Simulation summary

crystal, space group, system, method, cell volume per atom [Å³ per atom], measured
PdTa₂, P4/nmm, -, DFT-PBEsol, 16.6, -
Ga₂In₄Sb₃As₃, P4̄m2, -, DFT-PBEsol, 29.4, -
Cu₂YTlF₈, I422, -, r2SCAN+U, 14.4, -
tetragonal lanthanum niobate, -, "biaxial ε∥ = -0.8%, (001) plane", WC, 13.8, unstrained LaNbO4 (C2/c): volume = 13.95 Å³/atom (diffraction)
NbHf₄C₄, I4/m, "biaxial ε∥ = -1%, (001) plane", DFT-r2SCAN, 13.3, -
ordered La₃As₁.₅P₀.₅, Cm, -, rev-vdW-DF2, 33.1, -
FeTa₇, Im3̄m, -, DFT-r2SCAN, 17.0, -
CuBaPH, P4/nmm, -, r2SCAN+rVV10, 18.9, -
HfBa₂O₄, I4/mmm, -, DFT-r2SCAN, 16.7, -
Ga₉Au₂Y₃, Immm, -, DFT-r2SCAN, 18.8, -
Nb₄RbBr₁₁, Pmma, -, r2SCAN+rVV10, 26.6, -
TlCs₂F₅, C2/m, -, DFT-r2SCAN, 20.9, -